DFT results

r²SCAN+U gives orthorhombic RhNiO2 (Pmmm) a reflectivity (450 nm) of 43 %, a reflectivity (550 nm) of 40 %, a reflectivity (633 nm) of 42 % and a reflectivity (650 nm) of 42 %. r2SCAN predicts that hexagonal GaCuTi (P63/mmc) has a number of 3d electrons per titanium atom in filled states of 2.9, an occupied Ti 3d band centre relative to EF of -1.82 eV, a number of 3d electrons per copper atom in filled states of 9.6, an occupied Cu 3d band centre relative to EF of -3.65 eV, a number of 4s electrons per gallium atom in filled states of 1.3 and an occupied Ga 4s band centre relative to EF of -7.08 eV. r2SCAN gives orthorhombic Ru5Ca2B4 (Fmmm) an elastic modulus c44 of 75.4 GPa, an elastic modulus c55 of 73.6 GPa and an elastic modulus c66 of 32.1 GPa. PBEsol+DMFT at 600 K with a fixed double counting, paramagnetic predicts that orthorhombic CoFeSi (Pnma) (double counting: fixed, bands: pbesol, kelvin: 600) has a paramagnetic DMFT band gap of 0.0 eV, a m*/m_band (DMFT) of 1.71, a DMFT electronic specific heat coefficient per formula unit of 17.7 mJ/(mol K²), a largest long-lived local moment along one axis in paramagnetic DMFT of 0.67 μB and a largest instantaneous local magnetic moment along one axis from DMFT of 1.81 μB. PBEsol on HSE06 bands gives mobile electrons in zinc-blende aluminum phosphide (F-43m) (remark: The power factor isn't converged with the carriers' mesh of wavevectors) a drift mobility μd at room temperature of 610 cm2/V·s, a density-of-states-weighted mobility at room temperature of 390 cm2/V·s, a diffusivity at room temperature of 16 cm²/s, a transport relaxation time τ at room temperature of 120 fs, an acoustic-mode share of the electrical resistance to the nearest 5 per cent of 20 and a conductivity effective mass at room temperature of 0.33 m_e. r²SCAN + spin-orbit coupling predicts that FeCo14Ir (Amm2) has a μ_orb of Fe (spins ∥ c) of 0.067 μB, a μ_orb of Ir (spins ∥ c) of 0.061 μB, a Fe orbital moment for magnetization along the a axis of 0.059 μB and an Ir orbital moment for magnetization along the a axis of 0.052 μB. DD-RSH-CAM predicts that N substituting for O (N_O) in orthorhombic AlGaZnO4 (Imma) (atomic position 8i: 0.23, 0.25, 0.02) (remark: further charges may be stable) has a (+3/+2) CTL above the VBM of 1.63 eV, a (+3/+2) CTL below the CBM of 5.15 eV, a (+2/0) CTL above the VBM of 2.37 eV, a (+2/0) CTL below the CBM of 4.41 eV, a (0/−1) CTL above the VBM of 3.24 eV and a (0/−1) CTL below the CBM of 3.54 eV. r2SCAN predicts that orthorhombic NbTa7 (Pmmm) has a calculated band gap Eg of 0.00 eV. r²SCAN+rVV10 gives rhombohedral La3CaBa4Te8 (R-3m) an occupied Te 5s band centre relative to EF of -11.89 eV, a number of 5p electrons per tellurium atom in filled states of 5.0 and an occupied Te 5p band centre relative to EF of -3.60 eV. r2SCAN predicts that monoclinic OsGdLi4O6 (C2) has a me* of 4.50 m_e. r²SCAN+rVV10 predicts that La2OSe2 (Pnma) has an elastic modulus c44 of 25.2 GPa, an elastic modulus c55 of 21.8 GPa and an elastic modulus c66 of 17.1 GPa. HSE06 + spin-orbit coupling predicts that monoclinic Sn2AgAs3 (Cc) has a Seebeck coefficient α (undoped, direction of maximum σ, T = 300 K) of 12 μV/K, a Seebeck coefficient α (undoped, direction of maximum σ, T = 600 K) of 8 μV/K, a Seebeck coefficient α (undoped, direction of maximum σ, T = 900 K) of -5 μV/K, a thermoelectric power of the undoped crystal along its second-best conducting axis at room temperature of -3 μV/K, a thermoelectric power of the undoped crystal along its second-best conducting axis at 600 K of -58 μV/K and a thermoelectric power of the undoped crystal along its second-best conducting axis at 900 K of -147 μV/K. r²SCAN+U predicts that BaMn(CO3)F2 (P63/m) has a volume per atom of 12.9 Å3/atom. In experiments on it, the volume is 12.95 Å³/atom (diffraction). r²SCAN + spin-orbit coupling predicts that orthorhombic CuCo5 (Amm2) has a Cu orbital moment for magnetization along the b axis of 0.003 μB and a μ_orb of Cu (spins ∥ c) of 0.003 μB. r2SCAN predicts that PrNiGe3 (Cmmm) has a number of 4p electrons per germanium atom in filled states of 2.7 and an occupied Ge 4p band centre relative to EF of -3.35 eV. r2SCAN gives tetragonal Al2AuPt9 (P4/mmm) a ΔEf of -0.46 eV atom⁻¹.